Calculated properties

hexagonal Sc<sub>2</sub>HfNi<sub>9</sub> (P6<sub>3</sub>/mmc) | DFT (r2SCAN) | enthalpy of formation -0.4 eV/atom
PdSe2 (Pa-3) | DFT (r2SCAN) | maximum phonon energy 29 meV
monoclinic Bi<sub>7</sub>SbSe<sub>12</sub> (Pm) | r2SCAN+rVV10 (remark: doubtful: it includes the strain energy of another functional's geometry) | enthalpy of formation -0.4 eV/atom
orthorhombic YPtAl<sub>3</sub> (Pnma) | DFT (r2SCAN) | mean Bader charge on yttrium atoms 1.54 e | mean Bader charge on platinum atoms -4.48 e | mean Bader charge on aluminum atoms 0.98 e
orthorhombic Li<sub>2</sub>HgBr<sub>4</sub> (Ama2) | PBEsol+D3(BJ) (remark: doubtful: it includes the strain energy of another functional's geometry) | ΔE vs. I-42m order 18.37 meV/atom
orthorhombic AgScZrS<sub>4</sub> (Imma), at 300 K | DFT (r2SCAN) | phonon thermal conductivity 2.3 W m-1 K-1 | lattice thermal conductivity without isotope scattering 2.3 W m-1 K-1 | lattice thermal conductivity including grain-boundary scattering (100 nm grains) 1.6 W m-1 K-1 | lattice thermal diffusivity 1.3 mm²/s | isochoric heat capacity Cv 1.71 MJ/(m³ K) | heat-capacity-weighted anharmonic linewidth (% of frequency) 2.8
orthorhombic BaRhGe<sub>2</sub> (Cmcm) | DFT (r2SCAN) | free-carrier plasma frequency 3.92 eV | RMS Fermi velocity 5.13 ×10⁵ m/s | product of resistivity and mean free path 16.9 ×10⁻¹⁶ Ω m² | ħω_p,min 2.40 eV | maximum Drude plasma frequency 5.31 eV | product of bulk resistivity and mean free path (ρ<sub>0λ</sub>) along the optimal axis 9.15 ×10⁻¹⁶ Ω m²
tetragonal Ca<sub>4</sub>AlAs (P4/mmm) | DFT (r2SCAN) | calculated density 2.256 g cm⁻³ | average distance from each atom to its closest neighbor 3.151 Å | cell parameter a 5.169 Å | unit-cell edge length c 7.225 Å | average Al-site bond length (8 nearest neighbors) 3.149 Å
TiSiC2 (R3m) | DFT (PBEsol) | enthalpy of formation -0.1 eV/atom
Cr(110) in contact with ScB<sub>2</sub>(10−11) (aluminium diboride type) | r2SCAN+rVV10 | reversible work per unit area to separate the interface into two free surfaces 3.88 J m⁻² | effective work of adhesion min(W<sub>sep</sub>, 2γ_metal) 3.88 J m⁻² | contact angle 76 deg | interface spacing 1.84 Å
monoclinic Y<sub>3</sub>RhCu<sub>3</sub> (C2/m) | DFT (r2SCAN) | unscreened intraband plasma energy 3.19 eV | lowest bare plasma energy over all polarisations 2.49 eV | lowest plasmon energy 12.62 eV | −ε<sub>1</sub>/ε<sub>2</sub> at 633 nm 0.25 | solar absorptance α<sub>s</sub> (opaque) 40 % | T<sub>lum</sub> (film thickness 10 nm) 29 %
SrB6 (Pm-3m), -0.75% uniaxial strain along [110] | PET-OMat-S (machine-learned potential) (remark: without LO-TO splitting) | highest phonon wavenumber at q = 0 (without LO–TO splitting) 1194 cm⁻¹
LaIrIn5 (P4/mmm), neutral La vacancy, La-rich | DFT (r2SCAN) | formation energy of the unrelaxed defect 3.43 eV | ΔM<sub>tot</sub> 0.0 Bohr magnetons
monoclinic SnGe<sub>2</sub>As<sub>3</sub> (C2/m) | r2SCAN+rVV10 | m<sub>h</sub> at 2° to [100] 0.14 m_0 | hole mass along the b-axis 0.51 m_0 | hole effective mass at 2° from the normal to the ab plane 1.6 m_0
orthorhombic Rb<sub>6</sub>Si<sub>10</sub>O<sub>23</sub> (Amm2) | r2SCAN+rVV10 | bulk modulus B<sub>0</sub> 43 GPa
triclinic Se<sub>2</sub>S (P1) | hybrid DFT (HSE06) | calculated minimum vertical gap between the valence and conduction bands 2.13 eV | calculated band gap including spin-orbit coupling 1.97 eV
monoclinic iron sesquioxide (C2/m) | hybrid DFT (HSE06) | enthalpy of formation -1.7 eV/atom [experiment: Fe2O3 (R-3c): formation enthalpy -823.5 kJ/mol (298 K, Kubaschewski thermochemical tables)]
C15 CaPd2 (Fd-3m) | DFT (r2SCAN) | G 40 GPa | E-modulus 106 GPa
orthorhombic ScZr<sub>2</sub>In (Cmcm) | DFT (r2SCAN) | magnitude of the Zr quadrupole coupling constant 8.73 MHz | highest zero-field quadrupole resonance frequency of the Zr nuclei 2.54 MHz | indium electric field gradient (V<sub>zz</sub>) 0.90 ×10²¹ V/m² | (V<sub>xx</sub> − V<sub>yy</sub>)/V<sub>zz</sub> at the In site 0.01 | magnitude of the In quadrupole coupling constant 16.8 MHz | highest zero-field quadrupole resonance frequency of the In nuclei 2.80 MHz
rhombohedral MgZr<sub>3</sub>Fe<sub>8</sub> (R3m) | DFT (r2SCAN) | enthalpy of formation -0.1 eV/atom
Ba3InBi3 (Pnma) | r2SCAN+rVV10 | n(Ba 5p) per atom summed over filled states 6.0 | centroid of the occupied Ba 5p PDOS (E<sub>F</sub> = 0) -13.92 eV | n(In 5s) per atom summed over filled states 1.2 | centroid of the occupied In 5s PDOS (E<sub>F</sub> = 0) -5.63 eV | n(In 5p) per atom summed over filled states 2.0 | n(Bi 6s) per atom summed over filled states 1.8
tetragonal TlAgCoCl<sub>4</sub> (I-4) | r2SCAN+U+rVV10 | volume 29 Å3/atom
interface between Ta and ZnS(110) | r2SCAN with HSE06 band edges (remark: this method failed a lab check: a barrier's change between two contacts on one III–V crystal; this method failed a lab check: a barrier's change between two nitrides or other such compounds on Si or Ge) | Schottky barrier to the conduction band 0.81 eV | Schottky barrier to the valence band 2.54 eV [experiment: Ta on ZnS: Schottky barrier for electrons 1.1 eV (300 K, n-type, highest reported value)]
monoclinic Rb<sub>2</sub>Ba<sub>3</sub>Cu<sub>2</sub>Sb<sub>2</sub>S<sub>10</sub> (C2/m) | r2SCAN+rVV10 | magnitude of the Cu quadrupole coupling constant 13.2 MHz | highest zero-field quadrupole resonance frequency of the Cu nuclei 7.29 MHz | antimony electric field gradient (V<sub>zz</sub>) -27.2 ×10²¹ V/m² | (V<sub>xx</sub> − V<sub>yy</sub>)/V<sub>zz</sub> at the Sb site 0.05 | magnitude of the Sb quadrupole coupling constant 358 MHz | highest zero-field quadrupole resonance frequency of the Sb nuclei 107 MHz
Cr(110) on LaScO3(100) (orthorhombic perovskite structure) | r2SCAN+rVV10 (remark: this method failed a lab check: a work of adhesion's change between two substrates) | reversible work per unit area to separate the interface into two free surfaces 2.12 J m⁻² | effective work of adhesion min(W<sub>sep</sub>, 2γ_metal) 2.12 J m⁻² | contact angle 109 deg
Sr3Mg2Cu2As4 (P-3m1) | r2SCAN shifted to the HSE06 gap | calculated offset of the absorption onset above the band gap 0.29 eV | photon energy hν at the 10 per micron onset of direct absorption 2.48 eV | α<sub>direct</sub> at λ = 589 nm 7.0 per μm | ideal solar cell efficiency for a 0.5 μm thick absorber with direct absorption only 22.8 %
monoclinic EuGa (C2/m) | DFT (r2SCAN) (remark: metallic, and in good metals electrons carry most of the heat) | K/μ 1.85 | compressional wave velocity 3.01 km s⁻¹ | shear wave velocity 1.69 km s⁻¹ | Debye sound velocity v<sub>D</sub> 1.88 km s⁻¹ | θ<sub>D</sub> 189 K | glass limit of κ<sub>lat</sub> 0.41 W m-1 K-1
SiSe<sub>2</sub>(100) on a WSe<sub>2</sub>(0001) substrate | r2SCAN+rVV10 | work per unit area to separate the interface into two free surfaces 0.161 J m⁻² | minimum distance across the interface d<sub>min</sub> 3.63 Å | interfacial dipole -0.0615 eV
monoclinic Cs<sub>2</sub>Mn<sub>3</sub>Br<sub>8</sub> (C2/m) | r2SCAN+U+rVV10 shifted to the HSE06 gap | n<sub>∞</sub> 1.78 | high-frequency dielectric constant 3.15 | refractive index n (λ = 589 nm) 1.81 | long-wavelength birefringence 0.006 | refractive-index anisotropy at 589 nm 0.005 | reciprocal dispersive power 31
triclinic C<sub>22</sub>H<sub>24</sub>S<sub>2</sub> (P-1) | r2SCAN+rVV10 shifted to the HSE06 gap | index of refraction at 39° to the a-axis for a wavelength of 589 nm 1.61 | refractive index at 589 nm in a direction 28° from the b axis 1.98 | RI at 589 nm (51° from the c axis) 2.28
monoclinic Al<sub>2</sub>(AsO<sub>4</sub>)(OH)<sub>3</sub> (C2/m) | hybrid DFT (HSE06) | calculated minimum vertical gap between the valence and conduction bands 6.36 eV | calculated band gap including spin-orbit coupling 6.36 eV
ordered Hf<sub>0.5</sub>Zr<sub>0.5</sub>O<sub>2</sub> (0 0 1) (P2<sub>1</sub>/c) | r2SCAN+rVV10 | surface energy 1.7 J m⁻²